Ti4NiAg (P4/mmm)
functional: r2SCAN+rVV10
remark: the magnetic order is undecided
magnetic moment per atom: 0.00 Bohr magnetons per atom

VRe (No. 74)
functional: SOGGA
E$_{form}$: -0.33 eV per atom

SrPrCuSe3 (Pnma)
functional: r2SCAN+rVV10
remark: 4f levels left out
band gap pressure coefficient: -15.5 meV/GPa
computed hydrostatic deformation potential of the gap (dE_g/dlnV): 0.77 eV
computed volume deformation potential of the minimum direct band gap: 0.77 eV
bulk modulus of elasticity: 49.8 GPa

ZnGaAlO$_4$ (No. 74)
functional: r²SCAN
K/G: 2.09
speed of sound (longitudinal): 7.85 km s⁻¹
v$_t$: 4.25 km s⁻¹
Debye sound velocity v$_D$: 4.74 km s⁻¹
Debye temperature: 658 K
theoretical minimum κ$_L$: 2.0 W/m·K

P63/mmc MoS2(0001) on C2/m In2Si2O7(110)
functional: r2SCAN+rVV10
work of separation per unit area: 0.344 J m⁻²
shortest interatomic distance across the interface: 2.81 Å
interfacial dipole shift: -0.292 eV

YbIn$_2$ (No. 194)
functional: r²SCAN
imaginary part of the dielectric constant due to interband transitions at 3 eV: 18
imaginary part of the dielectric constant due to interband transitions at 5 eV: 4.3

RhIr$_2$Te$_6$ (No. 12), Ir-site Sb (Sb$_\text{Ir}$), sublattice concentration 1/12
functional: SevenNet-0 (machine-learned potential)
substitutional energy: 0.93 eV

Ag$_4$SbTe (No. 123)
functional: r²SCAN
imaginary part of the dielectric constant due to interband transitions at 0.5 eV: 17
imaginary part of the dielectric constant due to interband transitions at 0.75 eV: 14
imaginary part of the dielectric constant due to interband transitions at 1 eV: 14
imaginary part of the dielectric constant due to interband transitions at 1.25 eV: 14
imaginary part of the dielectric constant due to interband transitions at 1.5 eV: 14
imaginary part of the dielectric constant due to interband transitions at 2 eV: 12

SrNb$_2$O$_6$ (No. 55)
functional: r²SCAN
computed band gap: 3.12 eV
lab value: SrNb2O6 (P21/c): band gap 4.18 eV (powder, UV-vis diffuse reflectance absorption edge)

BaMgGe (No. 129), holes
functional: r2SCAN with spin–orbit coupling
remark: The undoped crystal's own electrons and holes change the coefficient by 10 μV/K or more up to 10²⁰ per cm³ at 300 K, up to 10²⁰ at 600 K and up to 10²¹ at 900 K, and the second set's often at heavier doping and lower temperature too. Those values hang on the overlap, and on giving electrons and holes the same relaxation time. r2SCAN can close a real gap. HSE06 gives these bands no gap
peak thermoelectric power factor per relaxation time at 300 K: 2.4 ×10¹⁰ W/(m K² s)
peak thermoelectric power factor per relaxation time at 600 K: 7.1 ×10¹⁰ W/(m K² s)
peak thermoelectric power factor per relaxation time at 900 K: 12 ×10¹⁰ W/(m K² s)

ThMgSi$_2$ (No. 141)
functional: r²SCAN
DOS at E$_F$ with SOC: 0.59 per eV per atom

Nb2Ni5Te6 (P-1)
functional: r²SCAN
average Ni Bader charge: -0.11 e
average Nb Bader charge: 1.27 e
average Te Bader charge: -0.33 e

Ga$_4$SnSb$_2$Te (No. 121), start: r²SCAN
functional: GW (G0W0 from r2SCAN)
computed band gap: 0.85 eV

Rh$_2$Al$_5$(0001) surface (No. 194), outermost layer a half layer of Al, subsurface 3 Al
functional: r²SCAN
outward relaxation of surface Al atoms relative to the slab center: -0.09 Å

rubidium hexachloroplatinate(IV) (Rb₂PtCl₆) (Fm-3m, #225), F_{Cl}, at the chemical potential limit most favorable to the defect
functional: r2SCAN+rVV10 with HSE06 band edges
E$_{form}$ at the VBM (q = 0): 0.20 eV

AgGaTe$_2$ (No. 122)
functional: vdW-DF-cx
E$_{form}$: -0.19 eV per atom
lab value: formation enthalpy -140.2 kJ/mol

Tl₂CaMnCl₆ (R3̄, No. 148)
functional: r2SCAN+U+rVV10
Bader volume averaged over Tl sites: 31.8 Å^3
Bader volume averaged over Ca sites: 12.7 Å^3
Bader volume averaged over Mn sites: 11.0 Å^3
Bader volume averaged over Cl sites: 30.1 Å^3

C$_{10}$H$_{10}$N$_2$O$_2$ (No. 14)
functional: r2SCAN+rVV10
E$_{form}$: -0.16 eV per atom

Mg$_{15}$Sn (No. 187)
functional: r²SCAN
DOS at E$_F$ with SOC: 0.40 per eV per atom

Hf$_3$NbFe$_8$ (No. 160)
functional: r²SCAN
Fe–Fe nearest-neighbor distance: 2.46 Å
closest Hf–Fe contact distance: 2.87 Å
closest Nb–Fe contact distance: 2.89 Å

Hf$_2$Mo$_3$Si$_4$ (No. 14)
functional: r²SCAN
E$_{form}$: -0.67 eV per atom

KV$_5$S$_8$ (No. 8), 600 K
functional: r²SCAN
median heat-carrier speed in the least thermally conductive direction: 2.1 km s⁻¹
median heat-carrier lifetime in the least thermally conductive direction: 7.8 ps

YTi$_3$Bi$_4$ (No. 69)
functional: r²SCAN
dip position in the reflection spectrum: 400 nm
dip reflectivity R$_{dip}$: 47 %

C14H11N3O2 (P-1)
functional: r2SCAN+rVV10
computed minimum direct energy gap: 2.11 eV

Sc$_4$RhCu$_2$Al (No. 166)
functional: r²SCAN
Bader volume averaged over Sc sites: 11.5 Å^3
Bader volume averaged over Rh sites: 28.0 Å^3
Bader volume averaged over Cu sites: 21.3 Å^3
Bader volume averaged over Al sites: 23.8 Å^3

SrO (100) with a DyH$_2$ (111) overlayer
functional: r2SCAN+rVV10
shortest interatomic distance across the interface: 2.22 Å
interfacial dipole shift: 1.74 eV

Cs$_2$Bi$_2$MnS$_5$(100) surface (No. 62), outermost layer Cs, subsurface Cs and S
functional: r2SCAN+rVV10
outward relaxation of surface Cs atoms relative to the slab center: -0.49 Å

non-crystalline ZnO-SiO$_2$-WO$_3$ (30 mol% SiO$_2$ and 19 mol% WO$_3$, balance ZnO)
functional: r2SCAN+rVV10
remark: a learned potential made the glass
ε$_∞$: 3.15
static relative permittivity: 9.08

CuInTeS (No. 24), electrons in the conduction band
functional: r2SCAN with spin–orbit coupling
remark: The undoped crystal's own electrons and holes change the coefficient by 10 μV/K or more up to 10¹⁸ per cm³ at 600 K and up to 10¹⁹ at 900 K, and the second set's often at heavier doping and lower temperature too. Those values hang on the gap, and on giving electrons and holes the same relaxation time. r2SCAN usually makes a gap too narrow. HSE06 gives these bands a gap of 0.71 eV
(S²σ/τ)_max at T = 300 K subject to abs(S) ≥ 100 μV/K: 0.80 ×10¹⁰ W/(m K² s)
(S²σ/τ)_max at T = 600 K subject to abs(S) ≥ 100 μV/K: 2.6 ×10¹⁰ W/(m K² s)

Li$_4$Sc$_3$SbS$_8$ (No. 166)
functional: r²SCAN
volume: 18.6 Å³/atom

CsAg$_2$BiS$_3$ (No. 14)
functional: r2SCAN+rVV10
volume: 26.2 Å³/atom
lab value: volume 26.34 Å³/atom (diffraction)

MgMnCr2Se6 (R3)
functional: r²SCAN
volume magnetization μ$_{0M}$: 0.51 T
spin polarization ratio at the Fermi level: 99 %